DFT results

r2SCAN shifted to the HSE06 gap predicts that SrAuScS₃ (strontium gold scandium sulfide) [Pnma, #62] has a RI (long-wavelength limit) of 2.72, a clamped-ion dielectric permittivity ε(∞) of 7.42, a refractive index at 589 nm of 2.96, a Δn(λ → ∞) of 0.050, a birefringence (λ = 589 nm) of 0.043 and an energy at which direct absorption first reaches 1 per micrometre of 0.88 eV.
r2SCAN shifted to the HSE06 gap predicts that InHfIrO₆ (indium hafnium iridium oxide) [P4₂nm, #102] has a RI (long-wavelength limit) of 2.47, a clamped-ion dielectric permittivity ε(∞) of 6.09, a refractive index at 589 nm of 2.90, a Δn(λ → ∞) of 0.015, a birefringence (λ = 589 nm) of 0.375 and an energy at which direct absorption first reaches 1 per micrometre of 1.86 eV.
r2SCAN+U+rVV10 shifted to the HSE06 gap gives C₅H₆MnN₂O₆ [P2₁/c, #14] a RI (long-wavelength limit) of 1.71, a clamped-ion dielectric permittivity ε(∞) of 2.92, a refractive index at 589 nm of 1.74, a Δn(λ → ∞) of 0.293, a birefringence (λ = 589 nm) of 0.324 and an Abbe's number of 30.
r2SCAN shifted to the HSE06 gap predicts that FrAgF₄ (francium silver fluoride) [Immm, #71] has a RI (long-wavelength limit) of 1.71, a clamped-ion dielectric permittivity ε(∞) of 2.93, a refractive index at 589 nm of 1.75, a Δn(λ → ∞) of 0.305, a birefringence (λ = 589 nm) of 0.350 and an Abbe's number of 23.
r2SCAN+rVV10 shifted to the HSE06 gap predicts that K₃H₂I₃ [C2/m, #12] has a RI (long-wavelength limit) of 1.67, a clamped-ion dielectric permittivity ε(∞) of 2.78, a refractive index at 589 nm of 1.70, a Δn(λ → ∞) of 0.028, a birefringence (λ = 589 nm) of 0.030 and an Abbe's number of 27.
r2SCAN shifted to the HSE06 gap+SOC predicts that Ba₃PbTe₄ (barium lead telluride) [Pmmm, #47] has a RI (long-wavelength limit) of 2.80, a clamped-ion dielectric permittivity ε(∞) of 7.82, a refractive index at 589 nm of 3.47, a Δn(λ → ∞) of 0.226, a birefringence (λ = 589 nm) of 0.716 and an energy at which direct absorption first reaches 1 per micrometre of 1.81 eV.
r2SCAN+rVV10 shifted to the HSE06 gap predicts that FrH4I3 [C2/m] has a RI (long-wavelength limit) of 2.12, a clamped-ion dielectric permittivity ε(∞) of 4.51, a refractive index at 589 nm of 2.55, a Δn(λ → ∞) of 1.107, a birefringence (λ = 589 nm) of 1.943 and an energy at which direct absorption first reaches 1 per micrometre of 2.62 eV.
r2SCAN+U+rVV10 shifted to the HSE06 gap predicts that Mo₃SCl₇ [P3m1, #156] has a RI (long-wavelength limit) of 2.17, a clamped-ion dielectric permittivity ε(∞) of 4.70, a refractive index at 589 nm of 2.28, a Δn(λ → ∞) of 0.125, a birefringence (λ = 589 nm) of 0.159 and an energy at which direct absorption first reaches 1 per micrometre of 2.94 eV.
r2SCAN+rVV10 shifted to the HSE06 gap gives TiRb₂PoS₂ [Cmcm, #63] a RI (long-wavelength limit) of 2.50, a clamped-ion dielectric permittivity ε(∞) of 6.26, a refractive index at 589 nm of 3.69, a Δn(λ → ∞) of 0.359, a birefringence (λ = 589 nm) of 2.202 and an energy at which direct absorption first reaches 1 per micrometre of 1.94 eV.
r2SCAN+rVV10 shifted to the HSE06 gap predicts that Cs2Zn(CO3)2 [R-3m] has a RI (long-wavelength limit) of 1.69, a clamped-ion dielectric permittivity ε(∞) of 2.86, a refractive index at 589 nm of 1.71, a Δn(λ → ∞) of 0.144, a birefringence (λ = 589 nm) of 0.153 and an Abbe's number of 60.
r2SCAN shifted to the HSE06 gap gives CuMnGaSe₃ (copper manganese gallium selenide) [Cm, #8] a RI (long-wavelength limit) of 2.72, a clamped-ion dielectric permittivity ε(∞) of 7.37, a refractive index at 589 nm of 3.02, a Δn(λ → ∞) of 0.062, a birefringence (λ = 589 nm) of 0.490 and an energy at which direct absorption first reaches 1 per micrometre of 1.56 eV.
r2SCAN+rVV10 shifted to the HSE06 gap predicts that Ag3ZrCl7 [Cm] has a RI (long-wavelength limit) of 1.93, a clamped-ion dielectric permittivity ε(∞) of 3.71, a refractive index at 589 nm of 1.98, a Δn(λ → ∞) of 0.024, a birefringence (λ = 589 nm) of 0.025 and an Abbe's number of 21.
r2SCAN+U shifted to the HSE06 gap predicts that Li₄CrSnO₆ (lithium chromium tin oxide) [C2, #5] has a RI (long-wavelength limit) of 1.98, a clamped-ion dielectric permittivity ε(∞) of 3.91, a refractive index at 589 nm of 2.06, a Δn(λ → ∞) of 0.167, a birefringence (λ = 589 nm) of 0.229 and an energy at which direct absorption first reaches 1 per micrometre of 2.66 eV.
r2SCAN shifted to the HSE06 gap predicts that Ho₄Zr₃O₁₂ (holmium zirconium oxide) [P-1, #2] has a RI (long-wavelength limit) of 1.99, a clamped-ion dielectric permittivity ε(∞) of 3.95, a refractive index at 589 nm of 2.02, a Δn(λ → ∞) of 0.044, a birefringence (λ = 589 nm) of 0.047 and an Abbe's number of 44.
r2SCAN+rVV10 shifted to the HSE06 gap predicts that NpH₂Br₈ [C2/m, #12] has a RI (long-wavelength limit) of 2.23, a clamped-ion dielectric permittivity ε(∞) of 4.99, a refractive index at 589 nm of 2.79, a Δn(λ → ∞) of 0.056, a birefringence (λ = 589 nm) of 1.200 and an energy at which direct absorption first reaches 1 per micrometre of 1.81 eV.
r2SCAN+rVV10 shifted to the HSE06 gap predicts that Tl2MgNpS4 [P2/m] has a RI (long-wavelength limit) of 2.66, a clamped-ion dielectric permittivity ε(∞) of 7.08, a refractive index at 589 nm of 2.95, a Δn(λ → ∞) of 0.143, a birefringence (λ = 589 nm) of 0.171 and an energy at which direct absorption first reaches 1 per micrometre of 2.22 eV.
r2SCAN shifted to the HSE06 gap predicts that SrPdPtO₆ (strontium palladium platinum oxide) [P312, #149] has a RI (long-wavelength limit) of 3.28, a clamped-ion dielectric permittivity ε(∞) of 10.7, a Δn(λ → ∞) of 0.890, a birefringence (λ = 589 nm) of 1.526 and an energy at which direct absorption first reaches 1 per micrometre of 1.09 eV.
r2SCAN shifted to the HSE06 gap gives Rb2KTbF6 [P21/c] a RI (long-wavelength limit) of 1.42, a clamped-ion dielectric permittivity ε(∞) of 2.01, a refractive index at 589 nm of 1.43, a Δn(λ → ∞) of 0.003, a birefringence (λ = 589 nm) of 0.003 and an Abbe's number of 97.
r2SCAN+U shifted to the HSE06 gap gives TlMoF₆ (thallium molybdenum fluoride) [C2/m, #12] a RI (long-wavelength limit) of 1.72, a clamped-ion dielectric permittivity ε(∞) of 2.96, a refractive index at 589 nm of 1.77, a Δn(λ → ∞) of 0.030, a birefringence (λ = 589 nm) of 0.040 and an energy at which direct absorption first reaches 1 per micrometre of 3.82 eV.
r2SCAN shifted to the HSE06 gap gives SmO₂H₂F [P2₁/m, #11] a RI (long-wavelength limit) of 1.67, a clamped-ion dielectric permittivity ε(∞) of 2.80, a refractive index at 589 nm of 1.69, a Δn(λ → ∞) of 0.009, a birefringence (λ = 589 nm) of 0.011 and an Abbe's number of 68.
r2SCAN+U shifted to the HSE06 gap gives strontium manganite [C2/m, #12] a RI (long-wavelength limit) of 2.15, a clamped-ion dielectric permittivity ε(∞) of 4.64, a refractive index at 589 nm of 2.24, a Δn(λ → ∞) of 0.269, a birefringence (λ = 589 nm) of 0.316 and an Abbe's number of 19. In the lab, SrMnO3 (cubic perovskite, Pm-3m) shows an electronic permittivity of 7.6 (ceramic, 300 K, infrared reflectivity above the phonon frequencies).
r2SCAN shifted to the HSE06 gap gives Li₂Pd₃O₄ (lithium palladium oxide) [Immm, #71] a RI (long-wavelength limit) of 2.63, a clamped-ion dielectric permittivity ε(∞) of 6.93, a refractive index at 589 nm of 2.88, a Δn(λ → ∞) of 0.481, a birefringence (λ = 589 nm) of 0.688 and an energy at which direct absorption first reaches 1 per micrometre of 2.83 eV.
r2SCAN+rVV10 shifted to the HSE06 gap predicts that Rb2WSe4 [Pnma] has a RI (long-wavelength limit) of 2.39, a clamped-ion dielectric permittivity ε(∞) of 5.72, a refractive index at 589 nm of 2.89, a Δn(λ → ∞) of 0.056, a birefringence (λ = 589 nm) of 0.281 and an energy at which direct absorption first reaches 1 per micrometre of 2.19 eV.
r2SCAN shifted to the HSE06 gap gives RaZrP₂O₈ [C2/m, #12] a RI (long-wavelength limit) of 1.67, a clamped-ion dielectric permittivity ε(∞) of 2.80, a refractive index at 589 nm of 1.69, a Δn(λ → ∞) of 0.038, a birefringence (λ = 589 nm) of 0.041 and an Abbe's number of 54.
r2SCAN shifted to the HSE06 gap predicts that RbScO₂ (rubidium scandium oxide) [R-3m, #166] has a RI (long-wavelength limit) of 1.89, a clamped-ion dielectric permittivity ε(∞) of 3.56, a refractive index at 589 nm of 1.92, a Δn(λ → ∞) of 0.077, a birefringence (λ = 589 nm) of 0.082 and an Abbe's number of 40.
r2SCAN shifted to the HSE06 gap+SOC predicts that BaBi6O4(AsO4)4 [P-1] has a RI (long-wavelength limit) of 2.10, a clamped-ion dielectric permittivity ε(∞) of 4.41, a refractive index at 589 nm of 2.17, a Δn(λ → ∞) of 0.054, a birefringence (λ = 589 nm) of 0.063 and an Abbe's number of 22.
r2SCAN+U+rVV10 shifted to the HSE06 gap gives K4Ti4OBr12 [C2/m] a RI (long-wavelength limit) of 1.96, a clamped-ion dielectric permittivity ε(∞) of 3.85, a Δn(λ → ∞) of 0.304, a birefringence (λ = 589 nm) of 0.746, an energy at which direct absorption first reaches 1 per micrometre of 1.97 eV and a computed absorption onset relative to the band gap of 0.02 eV.
r2SCAN+U shifted to the HSE06 gap gives AgMnScCl₆ (silver manganese scandium chloride) [P-31c, #163] a RI (long-wavelength limit) of 1.87, a clamped-ion dielectric permittivity ε(∞) of 3.51, a refractive index at 589 nm of 1.92, a Δn(λ → ∞) of 0.014, a birefringence (λ = 589 nm) of 0.013 and an Abbe's number of 27.
r2SCAN+rVV10 shifted to the HSE06 gap predicts that K₆Cl₅F [C2/m, #12] has a RI (long-wavelength limit) of 1.53, a clamped-ion dielectric permittivity ε(∞) of 2.34, a refractive index at 589 nm of 1.55, a Δn(λ → ∞) of 0.001, a birefringence (λ = 589 nm) of 0.001 and an Abbe's number of 53.
r2SCAN+rVV10 shifted to the HSE06 gap gives Cs3Er2NpS6 [C2/m] a RI (long-wavelength limit) of 2.23, a clamped-ion dielectric permittivity ε(∞) of 4.97, a refractive index at 589 nm of 2.44, a Δn(λ → ∞) of 0.148, a birefringence (λ = 589 nm) of 0.294 and an energy at which direct absorption first reaches 1 per micrometre of 1.89 eV.
r2SCAN+U shifted to the HSE06 gap predicts that RbHg₂FeF₈ (rubidium mercury iron fluoride) [P-1, #2] has a RI (long-wavelength limit) of 1.60, a clamped-ion dielectric permittivity ε(∞) of 2.56, a refractive index at 589 nm of 1.62, a Δn(λ → ∞) of 0.096, a birefringence (λ = 589 nm) of 0.103 and an Abbe's number of 38.
r2SCAN shifted to the HSE06 gap gives EuKGe₂O₆ [C2/c, #15] a RI (long-wavelength limit) of 1.71, a clamped-ion dielectric permittivity ε(∞) of 2.92, a refractive index at 589 nm of 1.74, a Δn(λ → ∞) of 0.032, a birefringence (λ = 589 nm) of 0.037 and an Abbe's number of 24.